Computed values

tetragonal ordered Ba0.75Ca0.25Se (P4/mmm, no. 123) by HSE06 -> calculated smallest valence-to-conduction band gap at the same k-point 2.774 eV
hexagonal PbO (P6_3mc, no. 186) by rev-vdW-DF2 -> calculated smallest valence-to-conduction band gap at the same k-point 1.362 eV [expt.: PbO (P4/nmm): smallest direct gap 2.84 eV (300 K, optical absorption)]
orthorhombic InGaCdO4 (Imma, no. 74), lattice parameters set to InGaZnO4 values by HSE06 -> calculated smallest valence-to-conduction band gap at the same k-point 3.195 eV
triclinic BaB2SiSe6 (P1, no. 1) by GLLB-SC -> calculated smallest valence-to-conduction band gap at the same k-point 4.068 eV
tetragonal B2PSb (P-4m2, no. 115), lattice parameters set to B2PAs values by LDA (VWN) -> calculated smallest valence-to-conduction band gap at the same k-point 0.735 eV
Ag2AsOF5 (Imm2), +1% biaxial strain in the (001) plane by DD-RSH-CAM -> calculated smallest valence-to-conduction band gap at the same k-point 6.508 eV, optical transition energy (median) 16.39 eV
cubic Be5Pt (F-43m, no. 216), biaxial ε∥ = -3.6%, (001) plane by HSE12 -> calculated smallest valence-to-conduction band gap at the same k-point 1.133 eV
tetragonal ScVO4 (I4_1/amd, no. 141), lattice parameters set to DyVO4 values by HSE06 -> calculated smallest valence-to-conduction band gap at the same k-point 4.080 eV [expt.: unstrained ScVO4 (I41/amd): optical gap 3.49 eV (77 K, lowest band of the luminescence excitation spectrum)]
orthorhombic In3GaAlSb5(100) surface (Imm2, no. 44), t_film = 9.0 Å by HISS -> calculated smallest valence-to-conduction band gap at the same k-point 1.362 eV
trigonal CaGeF6 (P-31c, no. 163) by HSE06 -> calculated smallest valence-to-conduction band gap at the same k-point 8.851 eV, optical transition energy (median) 17.08 eV
trigonal ZnGa2S4 (P-3m1, no. 164) by B1WC -> calculated smallest valence-to-conduction band gap at the same k-point 1.725 eV
trigonal La3Y2AlO9 (P3m1, no. 156), lattice parameters set to La3Y2ScO9 values by HSE06 -> calculated smallest valence-to-conduction band gap at the same k-point 3.834 eV
monoclinic Mg3ZnSi2O8 (Cm, no. 8) by HSE06 -> calculated smallest valence-to-conduction band gap at the same k-point 5.804 eV
trigonal CdI2 (P-3m1, no. 164), two-dimensional structure, 4L by HSE06+D3 -> calculated smallest valence-to-conduction band gap at the same k-point 3.490 eV [expt.: CdI2 (P63mc): smallest direct gap 3.8 eV (at an unstated temperature, by optical reflectivity, on a single crystal)]
rhombohedral Cd6S5Te (R3, no. 146), +1% axial strain in the [1-100] direction by GLLB-SC -> calculated smallest valence-to-conduction band gap at the same k-point 1.935 eV
monoclinic CaN2Cl2 (C2/m, no. 12), ε_biax = +2.4% in the (001) plane, all other strains zero by GW (G₀W₀@PBEsol) -> calculated smallest valence-to-conduction band gap at the same k-point 9.405 eV